Simulation summary

Calculations on SrFeSn3 [I4mm] with r2SCAN yield an occupation n_3d per Fe atom of 6.8, an occupied Fe 3d band center relative to the Fermi level of -2.36 eV, an occupation n_5s per Sn atom of 1.6, an occupied Sn 5s band center relative to the Fermi level of -7.19 eV, an occupation n_5p per Sn atom of 2.9 and an occupied Sn 5p band center relative to the Fermi level of -2.65 eV.

Calculations on Sc<sub>4</sub>RhGa<sub>12</sub> [Im-3m] with r2SCAN yield a 11 component of the elastic stiffness tensor in Voigt notation of 175 GPa, a 12 component of the elastic stiffness tensor in Voigt notation of 57.4 GPa and a 44 component of the elastic stiffness tensor in Voigt notation of 51.0 GPa.

With PBEsol, we obtain for Na2TlFeO4 [P2/m] a maximum spin magnetic moment on a single atom of 3.758 Bohr magnetons.

With PET-OMat-S (machine-learned potential), we obtain for ZrNb<sub>2</sub>Mo [P4/mmm] a volume of 18.8 Å³ per atom.

Calculations on CaPt<sub>2</sub>Sb<sub>2</sub> [P2<sub>1</sub>/m] with HSE06 yield a computed E<sub>g</sub> (with SOC) of 0.00 eV.

Calculations on Ba2Pt4ZnGe3 [P-4m2] with r2SCAN yield an average Bader charge of Ba of 1.30 e, an average Bader charge of Pt of -0.97 e, an average Bader charge of Zn of 0.42 e and an average Bader charge of Ge of 0.29 e.

With r2SCAN, we obtain for La<sub>8</sub>CoRhPd<sub>2</sub> [P2/m] an occupation n_5d per La atom of 2.2, an occupied La 5d band center relative to the Fermi level of -1.56 eV, an occupation n_4f per La atom of 0.2, an occupied La 4f band center relative to the Fermi level of -1.82 eV, an occupation n_3d per Co atom of 7.9 and an occupied Co 3d band center relative to the Fermi level of -1.80 eV.

Calculations on an oxygen vacancy defect in double perovskite La<sub>2</sub>MgGeO<sub>6</sub> with r2SCAN with HSE06 band edges yield an emission linewidth at room temperature for hole capture by the 0 charge state of 0.72 eV.

With r2SCAN+DMFT at 600 K, paramagnetic, we obtain for Ba3Nb2Mo2O12 [Fdd2] (double counting: following, bands: r2scan, kelvin: 600) a band gap of the paramagnetic state from DMFT of 0.0 eV.

Calculations on Na<sub>5</sub>LuW<sub>4</sub>O<sub>16</sub> [I4<sub>1</sub>/a] with r2SCAN yield a volume of 13.9 Å³ per atom. In the lab, it shows a volume of 14.06 Å³/atom (diffraction).

With r2SCAN, we obtain for BaCa<sub>2</sub>MgCl<sub>8</sub> [P2/m] a r2SCAN-calculated gap in the absence of spin-orbit effects of 5.59 eV.

With PBEsol, we obtain for CrNb [Pm-3m] a DOS within ~0.2 eV of E<sub>F</sub> of 0.835 states/eV per atom, a Fermi-surface average of v<sub>F</sub> of 5.619 10⁵ m/s, a VRH shear modulus G of 65.99 GPa, an E<sub>VRH</sub> of 180.1 GPa, a C<sub>11</sub> of 384.6 GPa and a C<sub>12</sub> of 140.4 GPa.

With r2SCAN, we obtain for Ti<sub>3</sub>NiIr<sub>2</sub>In<sub>2</sub>Al [Amm2] an unscreened Drude ħω_p of 1.35 eV, an unscreened plasma energy (minimum over polarisation directions) of 0.79 eV, a first (lowest) plasmon energy of 13.90 eV, a solar absorptance α<sub>s</sub> (opaque) of 42 %, a visible light transmission (VLT) through a 10 nm film of 19 % and a spectral width of the hyperbolic regime of 0.00 eV.

Calculations on SrMg<sub>2</sub>Cu<sub>4</sub> [I4/mcm] with r2SCAN yield a spectral width of the hyperbolic regime of 0.00 eV and a mean imaginary dielectric constant ε₂ due to interband transitions at wavelengths of 800 to 2500 nm of 33.

With r2SCAN+rVV10 with HSE06 band edges, we obtain for Fe on Ga's site in CuAu-I ordered InGaAs2 [P-4m2] an ε(0/-) − E<sub>v</sub> of 0.54 eV and an E<sub>c</sub> − ε(0/-) of 0.16 eV.

Calculations on ordered Mg<sub>0.25</sub>Cd<sub>0.5</sub>Zn<sub>0.25</sub>O [Imma] with r2SCAN shifted to the HSE06 gap yield a computed absorption edge offset above E<sub>g</sub> of 1.30 eV, an E<sub>onset</sub> (direct absorption, α = 10/μm) of 3.70 eV, a direct-transition absorption coefficient α(589 nm) of 0.016 per μm and a maximum theoretical PV efficiency for a 0.5-micrometer-thick absorber (direct absorption only) of 3.0 %.